crystal, symmetry, case, experimental value, method, remark, result
GeS2, P42/nmc, F on S's site, -, r2SCAN+rVV10 with HSE06 band edges, -, transition level ε(+/0) measured from the VBM 0.91 eV; transition level ε(+/0) measured down from the CBM 1.35 eV; transition level ε(0/−) measured from the VBM 1.35 eV; transition level ε(0/−) measured down from the CBM 0.91 eV
Ba1 F5 Ni1, "P212121, orthorhombic", -, -, r2SCAN+U, -, Ni quadrupolar coupling magnitude 38.5 MHz; highest Ni NQR frequency 19.3 MHz
4H-SiC, -, "interstitial tantalum (Ta_i) diffusion, charge state 0, unpaired electrons: 1", -, DFT-r2SCAN, -, (0 0 1) in-plane migration barrier 1.97 eV; upper limit on E_mig for 3D diffusion 3.14 eV
Mo7 W5, "P2/m, monoclinic", ε_biax = +1% in the (001) plane, -, DFT-PBEsol, -, V/N 15.7 A^3/atom
C1 N2 Zr6, "P-31m, trigonal", -, -, DFT-r2SCAN, -, asymmetry parameter of the electric field gradient at N 0.00; N quadrupolar coupling magnitude 0.067 MHz; highest N NQR frequency 0.051 MHz
Cu2 Mg3, "P-3m1, trigonal", -, -, DFT-r2SCAN, -, ρ0λ along c 8.158 10⁻¹⁶ Ω m²
Cu2 Mg1 Si1 Te4, "I-42m, tetragonal", hydrogen in an interstitial position, -, the study of a defect in HSE06 (with r2SCAN+rVV10's lattice and size correction), -, HSE06 donor ionization energy 1.11 eV; acceptor transition level of the defect above the valence band maximum (HSE06) 0.54 eV; depth of the deepest CTL from the closest band edge (HSE06 hybrid functional) 0.54 eV; H⁺ interstitial formation energy at the valence band edge with respect to gas-phase H2 (HSE06 hybrid functional) 1.38 eV
Ag1 Al1 Cl4, "I-4, tetragonal", -, -, r2SCAN+rVV10, -, "dE_g/dP -39.1 meV/GPa; calculated band gap volume deformation potential 0.51 eV; calculated direct band gap deformation potential ∂Eg,dir/∂ln V 0.44 eV; incompressibility K 13.1 GPa"
Fe1 Pd6 Pt5, "Immm, orthorhombic", -, -, DFT-r2SCAN, -, first-neighbor distance r(Pd–Pt) 2.69 angstrom; first-neighbor distance r(Fe–Pd) 2.70 angstrom; dNN(Pt–Pt) 2.71 angstrom
EuHfSi2O7, C2, -, -, r2SCAN shifted to the HSE06 gap, -, refractive index at 589 nm approximately along c* 1.78; refractive index along the b axis at 589 nm 1.91; 589 nm refractive index along an indicatrix axis inclined at 4° to a 1.92
BaLaCd2Zn2, P-3m1, -, -, DFT-r2SCAN, -, formation energy from the elements -0.35 eV atom⁻¹
BaScIn, P4/nmm, -, -, DFT-r2SCAN, -, reflectance (λ = 450 nm) 43 %; reflectance (λ = 550 nm) 45 %; reflectance (λ = 633 nm) 45 %; reflectance (λ = 650 nm) 45 %
Cu1 Ni1 Ti1, "Pnma, orthorhombic", -, -, DFT-r2SCAN, -, V/N 12.6 A^3/atom
Ba2 Br1 P7, "P21/m, monoclinic", -, -, r2SCAN+rVV10, -, average electron effective mass 0.74 m₀
Ge1 Sb2 Te4, "R3m, rhombohedral", -, "Ge1 Sb2 Te4 (alloy, R-3m): highest zone-centre phonon = 172.5 cm⁻¹ (film, Raman scattering at 633 nm)", r2SCAN+rVV10, without LO-TO splitting, highest optical phonon frequency at Γ 187 1/cm
La2 Ni3 Rh1 Si4, "P-4m2, tetragonal", -, -, DFT-r2SCAN, -, shear modulus G 69.7 GPa; Young's modulus E 178 GPa; ν 0.28; crystal density 6.78 g/cm3; incompressibility K 133 GPa; universal anisotropy factor AU 0.62
SrMg11Rh, C2/m, -, -, DFT-r2SCAN, -, unscreened plasma energy of the conduction electrons 4.06 eV; lowest bare plasma energy over all polarisations 3.64 eV; ħω of the lowest plasmon 10.63 eV; plasmonic quality factor −ε1/ε2 at 633 nm 1.1; total solar absorptance of an opaque surface 23 %; visible transmittance T_vis at a film thickness of 10 nm 27 %
LaMg6Al2, P4/mmm, -, -, DFT-PBEsol, doubtful, "near-Fermi-level density of states (DOS, window half-width ≈ 0.2 eV) 0.397 states/eV per atom"
Ge1 Sc4 Se3, "P2/c, monoclinic", -, -, DFT-PBEsol, -, "near-Fermi-level density of states (DOS, window half-width ≈ 0.4 eV) 0.416 states/eV per atom; relative energy vs. I4/mmm ordering 4.623 meV per atom"
F4 H2 Hg1, "Fddd, orthorhombic", -, -, DFT-r2SCAN, -, electric field gradient Vzz at H 0.84 ×10²¹ V/m²; asymmetry parameter of the electric field gradient at H 0.00; H quadrupolar coupling magnitude 0.058 MHz; highest H NQR frequency 0.043 MHz; electric field gradient Vzz at F 10.6 ×10²¹ V/m²; asymmetry parameter of the electric field gradient at F 0.94
C15H11I2MnN3, C2/c, -, -, DFT-HSE06, -, calculated energy band gap 2.73 eV
ZrPd12Sn3, P4/mmm, -, -, DFT-r2SCAN, -, reflectance (λ = 450 nm) 61 %; reflectance (λ = 550 nm) 65 %; reflectance (λ = 633 nm) 64 %; reflectance (λ = 650 nm) 64 %
B2 Co3 Ta1, "P6/mmm, hexagonal", -, -, DFT-r2SCAN, -, Bader partial charge averaged over Ta sites 1.48 e; Bader partial charge averaged over Co sites -0.23 e; Bader partial charge averaged over B sites -0.39 e
B1 Li1 O2, "I-42d, tetragonal", substitutional manganese impurity at the lithium site, -, r2SCAN with HSE06 band edges, further charges may be stable, full width at half maximum of the emission band at 300 K for hole capture at charge 0 0.81 eV
B2 Ir5 Y2 Zn1, "P4/mbm, tetragonal", -, -, DFT-r2SCAN, -, formation energy from the elements -0.73 eV atom⁻¹
Ge1 Hf4 Si1, "P4/mcc, tetragonal", -, -, DFT-r2SCAN, -, "near-Fermi-level density of states (DOS, window half-width ≈ 0.4 eV) 0.395 states/eV per atom"
Sr8BaLaZn2, I4/mmm, -, -, r2SCAN+SOC, -, formation energy from the elements 0.01 eV atom⁻¹
Ba4HfO6, R-3c, -, -, DFT-r2SCAN, -, max. phonon frequency 587 1/cm; average phonon frequency 228 1/cm; Debye temperature from the first moment of the phonon density of states 438 K; width of the largest phonon bandgap 70 1/cm; ZPVE 42.4 meV per atom; specific isochoric heat capacity cv at T = 298 K 0.293 kJ/(kg K)
Co11 Ge1 Pt4, "I4/mmm, tetragonal", -, -, DFT-r2SCAN, -, magnetic moment per atom 1.36 μB per atom
Ge3 La1 Pt1(100), "P2/m, monoclinic", film 12.7 angstroms in thickness, -, OFR2, -, calculated energy band gap 0.00 eV
Na3 Si17, "Fd-3m, cubic", -, -, DFT-r2SCAN, -, optical absorption per unit volume of a small spherical particle in water between 400 and 700 nm 3.8 μm²/μm³; optical absorption per unit volume of a small spherical particle in water between 700 and 1350 nm 15 μm²/μm³
PbI2/PtTeS vdW heterojunction, -, -, -, r2SCAN+rVV10 with HSE06 band edges, this method failed a lab check: barrier for holes, valence band step from PbI2 to PtTeS 0.358 eV